Calculations on PtRb$_3$H$_5$ (space group P4/mbm, #127) with r2SCAN meta-GGA yield a shear modulus of 8.4 GPa, a Young's modulus of 21.7 GPa, a Poisson ratio of 0.29, a density of 4.25 g/cc, a bulk modulus (K) of 16.6 GPa and a universal elastic anisotropy index of 0.45.

With r2SCAN meta-GGA, we obtain for ScMgPt6 (space group P4/mmm) a shear modulus of 92.6 GPa, a Young's modulus of 242 GPa, a Poisson ratio of 0.31, a density of 16.7 g/cc, a bulk modulus (K) of 211 GPa and a universal elastic anisotropy index of 0.34.

With r2SCAN+rVV10, we obtain for ZrMoN (space group P4/nmm) a shear modulus of 148 GPa and a Young's modulus of 374 GPa.

With r2SCAN meta-GGA, we obtain for CuZr$_2$Si (space group P2$_1$/m, #11) a shear modulus of 71.8 GPa, a Young's modulus of 184 GPa, a Poisson ratio of 0.28, a density of 6.36 g/cc, a bulk modulus (K) of 138 GPa and a universal elastic anisotropy index of 0.96.

Calculations on Cu2MnGaS4 (space group I-42m) with r2SCAN meta-GGA yield a shear modulus of 24.3 GPa, a Young's modulus of 66.1 GPa, a Poisson ratio of 0.36, a density of 4.18 g/cc, a bulk modulus (K) of 77.7 GPa and a universal elastic anisotropy index of 1.0.

With r2SCAN meta-GGA, we obtain for Sc2Si2O7 (space group P-1) a shear modulus of 52 GPa and a Young's modulus of 133 GPa. When Sc2Si2O7 (beta (type C), C2/m) is measured, the Young's modulus is 229 GPa (ceramic, 300 K, nanoindentation).

With r2SCAN+rVV10, we obtain for Cd2Sb2O7 (space group Fd-3m) a shear modulus of 95 GPa and a Young's modulus of 243 GPa.